DFT results

ZrMnO₄ (space group No. 14) was studied in LAK, where its largest local magnetic moment (spin contribution) equals 2.860 Bohr magnetons.
Sr3PbCu2O6 (space group P1) (C2 order) was studied in optB88-vdW (remark: doubtful), where its largest local magnetic moment (spin contribution) equals 0.000 Bohr magnetons.
Ca₂CrNbO₆(010) surface (space group No. 14) (5.5 Å thick) was studied in HSE06 hybrid DFT (remark: not the ground state), where its largest local magnetic moment (spin contribution) equals 2.397 Bohr magnetons.
In experiments on Cr2Al (I4/mmm), the ordered moment is 0.95 μB (for Cr). Within DFT-LDA, Cr2Al (space group P-3m1) (spins parallel) is found to have a largest local magnetic moment (spin contribution) of 0.000 Bohr magnetons.
CuZnP₂O₇ (space group No. 15) was studied in AK13, where its largest local magnetic moment (spin contribution) equals 0.720 Bohr magnetons.
Within SCAN+rVV10, Mg3NiO4 (space group Pm-3m) (+1.5% uniaxial strain along [110]) is found to have a largest local magnetic moment (spin contribution) of 1.563 Bohr magnetons.
Ag₂FeSnSe₄ (space group No. 31) was studied in DFT (PBEsol) (remark: not the ground state), where its largest local magnetic moment (spin contribution) equals 3.118 Bohr magnetons.
Pu2O2Se (space group P-3m1) was studied in DFT (PBEsol), where its largest local magnetic moment (spin contribution) equals 4.235 Bohr magnetons.
In the lab, Cu2V2O7 (Fdd2) shows an ordered moment of 0.84 μB (for Cu, 5 K, neutron powder diffraction). Within HSE06 hybrid DFT, alpha-copper divanadate (remark: not the ground state) is found to have a largest local magnetic moment (spin contribution) of 0.771 Bohr magnetons.
SrRuAlO₆(11-20) surface (space group No. 149) (10.0 Å thick) was studied in HSE06 hybrid DFT, where its largest local magnetic moment (spin contribution) equals 1.086 Bohr magnetons.
HfVO₄ (space group No. 12) was studied in MS2, where its largest local magnetic moment (spin contribution) equals 0.992 Bohr magnetons.
Ba₂CuF₆ (space group No. 64) was studied in PBEsol+U, where its largest local magnetic moment (spin contribution) equals 0.758 Bohr magnetons.